Computed values

Pt (under biaxial strain of +0.75% in the (111) plane) was studied in MEAM (force field), where its volume equals 15 A^3/atom. As measured, unstrained Pt (Fm-3m) has a volume of 15.09 Å³/atom (diffraction). NbPd2Au (#6) was studied in DFT (r2SCAN), where its maximum ρλ over the transport axes equals 32.1 ×10⁻¹⁶ Ω m². Within r2SCAN with HSE06 band edges, a N dopant on a Ge site in Ba2Ge (#62) (growth conditions giving the lowest defect formation energy) (remark: further charges may be stable) is found to have an E_f(q = +1, EF = E_VBM) of 1.02 eV, an E_f(q = 0, EF = E_VBM) of 1.33 eV and an E_f(q = -1, EF = E_VBM) of 2.18 eV. Within r2SCAN+rVV10, Nb(110) on ZrO2(111) (baddeleyite structure) is found to have an interface distance d_int of 1.33 Å.